Calculated properties

anatase-type SnO2 / PET-OMAD-S (machine-learned potential) / V/N 13.7 Å^3/atom; vs experiment: SnO2 (P42/mnm): volume = 11.92 Å³/atom (diffraction)
Fe4CoIrSi2 (P-4m2) / r2SCAN meta-GGA / V/N 11.5 Å^3/atom
BiCuSCl2 (Cmcm) / r2SCAN meta-GGA / V/N 21.9 Å^3/atom; vs experiment: volume = 21.81 Å³/atom (diffraction)
tetragonal sodium lithium tantalum selenide (Na2LiTaSe4) (No. 111) / r2SCAN+rVV10 / V/N 38.6 Å^3/atom
In4NP3 (P3m1) / DFT-LDA / V/N 22.1 Å^3/atom
rhombohedral intermetallic Sc3ZrNi4 (No. 166) / r2SCAN meta-GGA / V/N 15.8 Å^3/atom
Co2Al2Si (C2/m) / PET-OMat-S (machine-learned potential) / V/N 13.0 Å^3/atom
orthorhombic zirconium oxide (ZrO3) (No. 63), at 4.5 GPa / r2SCAN+D3(BJ) / V/N 11.2 Å^3/atom
rhombohedral magnesium aluminum selenide (MgAl2Se4) (No. 166) / HSE06+D3 / V/N 22.9 Å^3/atom
monoclinic sodium barium aluminum phosphide (NaBa2AlP3) (No. 12) / r2SCAN+rVV10 / V/N 26.4 Å^3/atom
triclinic lead niobium telluride (Pb15NbTe24) (No. 1) / r2SCAN+rVV10 / V/N 33.8 Å^3/atom
tetragonal Er1 P1 Se4 (No. 142) / r2SCAN meta-GGA / V/N 26.2 Å^3/atom